DFT results

the sodium barium chromium chloride NaBaCrCl6 (#149) was studied in r²SCAN+U+rVV10, where its largest spin moment within a sphere equals 2.75 μB.
Within DFT (r2SCAN), the Y-Co-Ir compound Y6CoIr (#26) is found to have a largest spin moment within a sphere of 1.05 μB, a mean spin splitting in the top 1 eV of filled states of 0.027 eV, a mean spin splitting in the bottom 1 eV of empty states of 0.022 eV, a largest spin polarisation of a current of 25 % and a best other order less best altermagnet of 4.7 meV per magnetic atom.
the hafnium vanadium sulfide HfV4S8 (#194) was studied in DFT (r2SCAN), where its largest spin moment within a sphere equals 1.01 μB and its best other order less best altermagnet equals -5.7 meV per magnetic atom.
Within r²SCAN+U, wolframite-type MnReO4 (P2/c) is found to have a largest spin moment within a sphere of 4.09 μB.
Within r²SCAN+U+rVV10, the manganese tungsten chloride MnW2Cl10 (#15) is found to have a largest spin moment within a sphere of 4.41 μB.
RaCoCm2S5 (#140) was studied in DFT (r2SCAN), where its largest spin moment within a sphere equals 6.71 μB and its best other order less best altermagnet equals -7.6 meV per magnetic atom.
C16H18Cu3N2O18P4 (P-1) was studied in r²SCAN+rVV10, where its largest spin moment within a sphere equals 0.71 μB.
Within DFT (r2SCAN), the Hf-Ti-Ta compound HfTi2Ta (#123) is found to have a largest spin moment within a sphere of 1.15 μB.
Ag2Ni2O5 (Fmmm) was studied in r²SCAN+U, where its largest spin moment within a sphere equals 1.13 μB and its best other order less best altermagnet equals -64 meV per magnetic atom.
Within DFT (r2SCAN), the sodium rhodium fluoride NaRhF5 (#15) is found to have a largest spin moment within a sphere of 0.56 μB, a mean spin splitting in the top 1 eV of filled states of 0.019 eV, a mean spin splitting in the bottom 1 eV of empty states of 0.024 eV and a best other order less best altermagnet of -0.2 meV per magnetic atom.
Within DFT (r2SCAN), the palladium iridium oxide PdIrO4 (#10) is found to have a largest spin moment within a sphere of 0.42 μB.
Within DFT (r2SCAN), the chromium sulfide Cr5S4 (#87) is found to have a largest spin moment within a sphere of 3.23 μB.
Within r²SCAN+rVV10, Cs2PaAt6 (#225) is found to have a largest spin moment within a sphere of 1.06 μB.
the Nb-Fe-Ga compound Nb4FeGa (#124) was studied in DFT (r2SCAN), where its largest spin moment within a sphere equals 1.96 μB.
Within DFT (r2SCAN), the La-Fe-In compound LaFeIn (#12) is found to have a largest spin moment within a sphere of 2.50 μB.
Within r²SCAN+rVV10, the nickel aluminum selenide NiAl2Se4 (#166) is found to have a largest spin moment within a sphere of 1.35 μB.
the sodium gold uranium selenide NaAuUSe3 (#63) was studied in r²SCAN+rVV10, where its largest spin moment within a sphere equals 2.05 μB.
Within r²SCAN+rVV10, the thallium bismuth uranium telluride Tl3Bi2UTe6 (#12) is found to have a largest spin moment within a sphere of 2.79 μB.
Within r²SCAN+rVV10, C20H18Fe3N4O18 (#2) is found to have a largest spin moment within a sphere of 3.50 μB.
the niobium iron germanide NbFe6Ge6 (#191) was studied in DFT (r2SCAN), where its largest spin moment within a sphere equals 2.50 μB and its best other order less best altermagnet equals -322 meV per magnetic atom. Experiment gives it an ordered moment of 2.05 μB (for Fe, 2 K, powder neutron diffraction).
Sr2CuO2Cl2 (I4/mmm) was studied in r²SCAN+U, where its largest spin moment within a sphere equals 0.58 μB. When it is measured, the ordered moment is 0.34 μB (K2NiF4 type, single crystal, for Cu, 10 K, neutron diffraction).
the rubidium cobalt manganese chloride RbCoMnCl6 (#1) was studied in r²SCAN+U+rVV10, where its largest spin moment within a sphere equals 3.80 μB.
the Gd-Zn compound GdZn12 (#139) was studied in DFT (r2SCAN), where its largest spin moment within a sphere equals 7.14 μB.
BaSrMo2O6 (I4/mmm) was studied in r²SCAN+U, where its largest spin moment within a sphere equals 1.03 μB.
the manganese palladium antimonide MnPd9Sb2 (#123) was studied in DFT (r2SCAN), where its largest spin moment within a sphere equals 4.27 μB.
FeBON (#26) was studied in DFT (r2SCAN), where its largest spin moment within a sphere equals 3.18 μB.
Within DFT (r2SCAN), the cesium cobalt neptunium sulfide CsCoNp2S4 (#63) is found to have a largest spin moment within a sphere of 3.61 μB.
the zinc palladium scandium oxide ZnPdScO4 (#15) was studied in DFT (r2SCAN), where its largest spin moment within a sphere equals 0.53 μB and its best other order less best altermagnet equals -25 meV per magnetic atom.
Within DFT (r2SCAN), the lanthanum iridium oxide La5Ir2O12 (#12) is found to have a largest spin moment within a sphere of 0.60 μB.
CrMnAl24 (C2/m) was studied in DFT (r2SCAN), where its largest spin moment within a sphere equals 2.01 μB.
Within DFT (r2SCAN), the potassium manganese rhodium sulfide K2MnRh2S6 (#12) is found to have a largest spin moment within a sphere of 3.09 μB.